Simulation summary

Formula & Space group & Functional & Result & experiment \\
\hline
calcium zinc oxysulfide & P6$_3$mc & Boltzmann equation in the hybrid HSE06 & coherence fraction κ$_C$/κ$_L$ at room temperature (HSE06, BTE) 1.83 %; ratio of maximum to minimum directional lattice thermal conductivity at room temperature from the Boltzmann transport equation with HSE06 1.31; lowest directional lattice thermal conductivity at room temperature from the Boltzmann transport equation with HSE06 5.49 W m⁻¹ K⁻¹; mean relative phonon linewidth at room temperature (BTE, HSE06) 1.75 %; orientation-averaged phonon thermal conductivity at room temperature calculated with the HSE06 hybrid functional 6.6 W m⁻¹ K⁻¹ & - \\
perovskite barium metastannate & - & Boltzmann equation in the hybrid HSE06 & coherence fraction κ$_C$/κ$_L$ at room temperature (HSE06, BTE) 3.66 %; ratio of maximum to minimum directional lattice thermal conductivity at room temperature from the Boltzmann transport equation with HSE06 1.00; smallest principal value of the lattice thermal conductivity tensor at room temperature (HSE06) 7.95 W m⁻¹ K⁻¹; mean relative phonon linewidth at room temperature (BTE, HSE06) 2.42 %; average lattice thermal conductivity at room temperature from the Boltzmann transport equation (HSE06) 7.95 W m⁻¹ K⁻¹ & thermal conductivity 13.2 W/(m K) (single crystal, 300 K, 3-omega) \\
GeK$_2$Se$_3$ & P$\bar{1}$ & Boltzmann equation in the hybrid HSE06 & coherence fraction κ$_C$/κ$_L$ at room temperature (HSE06, BTE) 32.48 %; ratio of maximum to minimum directional lattice thermal conductivity at room temperature from the Boltzmann transport equation with HSE06 1.57; lowest directional lattice thermal conductivity at room temperature from the Boltzmann transport equation with HSE06 0.32 W m⁻¹ K⁻¹; mean relative phonon linewidth at room temperature (BTE, HSE06) 7.71 %; orientation-averaged phonon thermal conductivity at room temperature calculated with the HSE06 hybrid functional 0.414 W m⁻¹ K⁻¹ & - \\
Ga$_3$NO$_3$ & R$\bar{3}$m & Boltzmann equation in the hybrid HSE06 & coherence fraction κ$_C$/κ$_L$ at room temperature (HSE06, BTE) 4.00 %; ratio of maximum to minimum directional lattice thermal conductivity at room temperature from the Boltzmann transport equation with HSE06 1.01; lowest directional lattice thermal conductivity at room temperature from the Boltzmann transport equation with HSE06 14.28 W m⁻¹ K⁻¹; mean relative phonon linewidth at room temperature (BTE, HSE06) 2.10 %; orientation-averaged phonon thermal conductivity at room temperature calculated with the HSE06 hybrid functional 14.3 W m⁻¹ K⁻¹ & - \\